## tetragonal Zr4GeSb2 (space group I4/mcm, No. 140)
PBE results
density: 7.06 g/cc
formation energy with respect to competing phases: 106 meV per atom
cohesive energy Ec: 5.53 eV per atom
DOS at EF: 0.87 per eV per atom

## zinc-blende InP (space group F-43m, No. 216)
PBEsol results
bulk modulus K: 67 GPa
expt.: bulk modulus = 71.1 GPa

## BN (space group P-6m2)
HSE06@PBE results
calculated largest energy gap near the Fermi level: 5.633 eV
calculated electronic gap between occupied and empty levels: 5.633 eV
expt.: optical gap = 6.04 eV (deep-UV cryogenic micro-photoluminescence of the exciton)

## hexagonal AlPtTi (space group P63/mmc, No. 194)
r²SCAN results
solar absorptance of a flat surface: 39 %
negative of the ratio of the real to the imaginary part of the permittivity at 633 nm: 0.27
reflectivity R(λ = 633 nm): 56 %
T_vis (daylight, 10 nm thick film): 30 %
ΔR between polarizations at 633 nm: 18 points
plasma frequency anisotropy ωp,mid/ωp,max along the principal axes: 0.50